Calculated properties

According to rev-vdW-DF2, Ga₇AlSe₂₀ (Cm) has a volume of 24.9 Å³ per atom.

At the GGA-PBEsol level, RbK₂InCl₄ (P2/m) (-1.5% biaxial strain parallel to (001)) shows a volume of 31.3 Å³ per atom.

According to GFN1-xTB (tight binding), BN (P-6m2) has a volume of 9.2 Å³ per atom. Experimentally, BN (F-43m) has a volume of 5.91 Å³/atom (diffraction).

According to GGA-PBEsol, Au5Li4 (I4/mmm) has a volume of 15.8 Å³ per atom.